{"formula": "Ca3Pd8Ga", "sg": "R3m", "xc": "r²SCAN", "Vzz(Ga) [×10²¹ V/m²]": -4.63, "Ga quadrupolar asymmetry parameter ηQ": 0.00, "magnitude of CQ(Ga) [MHz]": 19.2, "highest ν_NQR(Ga) [MHz]": 9.58}
{"formula": "BiCo2F9", "sg": "C2", "xc": "r²SCAN+U", "magnetic moment per atom [μ_B/atom]": 0.00}
{"formula": "ordered Rb0.5Li0.5Br", "sg": "Immm", "case": "+0.75% uniaxial strain along [100]", "xc": "r²SCAN+SOC", "calculated direct band gap [eV]": 4.808}
{"formula": "CdSbP", "sg": "C2", "xc": "r²SCAN with spin–orbit coupling", "remark": "The undoped crystal's own electrons and holes change the coefficient by 10 μV/K or more up to 10¹⁸ per cm³ at 600 K and up to 10¹⁹ at 900 K, and the second set's often at heavier doping and lower temperature too. Those values hang on the gap, and on giving electrons and holes the same relaxation time. r2SCAN usually makes a gap too narrow. HSE06 gives these bands a gap of 0.69 eV", "undoped Seebeck coefficient along the best-conducting direction at 300 K [uV/K]": 587, "undoped Seebeck coefficient along the best-conducting direction at 600 K [uV/K]": 258, "undoped Seebeck coefficient along the best-conducting direction at 900 K [uV/K]": 97, "intrinsic Seebeck coefficient along the second most conductive axis at 300 K [uV/K]": -449, "intrinsic Seebeck coefficient along the second most conductive axis at 600 K [uV/K]": -172, "intrinsic Seebeck coefficient along the second most conductive axis at 900 K [uV/K]": -61}
{"formula": "Mg2PtSi", "sg": "P63/mmc", "xc": "r²SCAN", "interband imaginary permittivity ε″ at 0.5 eV": 12, "interband imaginary permittivity ε″ at 0.75 eV": 12, "interband imaginary permittivity ε″ at 1 eV": 5.8, "interband imaginary permittivity ε″ at 1.25 eV": 5.1, "interband imaginary permittivity ε″ at 1.5 eV": 8.5, "interband imaginary permittivity ε″ at 2 eV": 17}
{"formula": "LuAlTa2O8", "sg": "P2", "xc": "r²SCAN", "mean bond length at the Lu site for 8-fold coordination [angstrom]": 2.439, "mean bond length at the Al site for 8-fold coordination [angstrom]": 2.272}
{"formula": "thallium(I) nitrate-II", "xc": "r²SCAN", "E_f [eV/atom]": -0.59, "experiment": "TlNO3 (Pnma): formation enthalpy -58.01 kcal/mol (298 K)"}
{"formula": "Mg6Ni2Ga", "sg": "Immm", "xc": "r²SCAN", "dNN(Ni–Ni) [angstrom]": 2.27, "minimum nickel–gallium bond distance d_min [angstrom]": 2.47, "minimum magnesium–nickel bond distance d_min [angstrom]": 2.53, "minimum magnesium–gallium bond distance d_min [angstrom]": 2.80}
{"formula": "Sr2GeCl6", "sg": "P21/c", "xc": "r²SCAN+rVV10", "E_f [eV/atom]": -2.23}
{"formula": "zircon-type thulium vanadate", "xc": "r²SCAN", "static εr": 11.3}
{"formula": "Hf4CS5", "sg": "C2/m", "xc": "r²SCAN", "interband imaginary permittivity ε″ at 3 eV": 9.3, "interband imaginary permittivity ε″ at 5 eV": 5.4}
{"formula": "SrCo4B4", "sg": "P42/n", "xc": "r²SCAN", "single-crystal elastic constant C11 [GPa]": 321, "single-crystal elastic constant C12 [GPa]": 123, "single-crystal elastic constant C13 [GPa]": 112, "single-crystal elastic constant C33 [GPa]": 476, "single-crystal elastic constant C44 [GPa]": 113, "single-crystal elastic constant C66 [GPa]": 110}
{"formula": "Sc3Zr3NiTe2", "sg": "P-62m", "xc": "r²SCAN", "maximum ρλ over the transport axes [×10⁻¹⁶ Ω m²]": 39.5}
{"formula": "BeFe2PaO6", "sg": "P1", "xc": "HSE", "largest sphere-integrated Fe moment magnitude [μB]": 3.92, "largest sphere-integrated O moment magnitude [μB]": 0.12}
{"formula": "γ-tantalum oxynitride", "xc": "HSE", "calculated VBM–CBM gap [eV]": 3.41, "experiment": "band gap 2.03 eV (powder, optical)"}
{"formula": "La8P3NSe4", "sg": "R-3m", "xc": "r²SCAN+rVV10", "maximum ρλ over the transport axes [×10⁻¹⁶ Ω m²]": 38.7}
{"formula": "NaLi2CrF6", "sg": "R3", "xc": "r²SCAN+U", "ab-plane effective electron mass [m0]": 22, "electron effective mass along c [m0]": 19}
{"formula": "Mn2CrSe3S", "sg": "Cm", "xc": "r²SCAN", "bulk modulus B [GPa]": 58}
{"formula": "NaLiMgF4", "sg": "Imma", "xc": "HSE", "calculated smallest valence-to-conduction band separation at the same k-point [eV]": 8.89, "calculated band gap with SOC [eV]": 8.81}
{"formula": "ordered SrZn0.5Cd0.5OSe", "sg": "Cm", "xc": "SevenNet-0 (machine-learned potential)", "lowest zone-center optical phonon frequency (negative if imaginary) [cm-1]": 47.09}
{"formula": "TaNi4Ga3", "sg": "R-3m", "xc": "r²SCAN", "DOS at the Fermi level [per eV per atom]": 0.54}
{"formula": "Al5O3N3", "sg": "Pmm2", "xc": "r²SCAN", "most intense Raman peak [cm-1]": 245, "percentage share of the strongest Raman line in the spectrum's area": 46, "scattering efficiency of the strongest Raman line [×10⁻⁹ per cm per sr]": 49, "spectrally integrated Raman efficiency (all bands) [×10⁻⁹ per cm per sr]": 110, "mean optical dielectric constant": 3.36}
{"formula": "Ag5VS4Br2", "sg": "Amm2", "xc": "r²SCAN", "electron effective mass [m0]": 0.55}
{"formula": "C5H8N4O6", "sg": "P-1", "xc": "r²SCAN+rVV10", "single-crystal elastic constant C45 [GPa]": 2.8, "single-crystal elastic constant C46 [GPa]": -3.8, "single-crystal elastic constant C56 [GPa]": -1.9}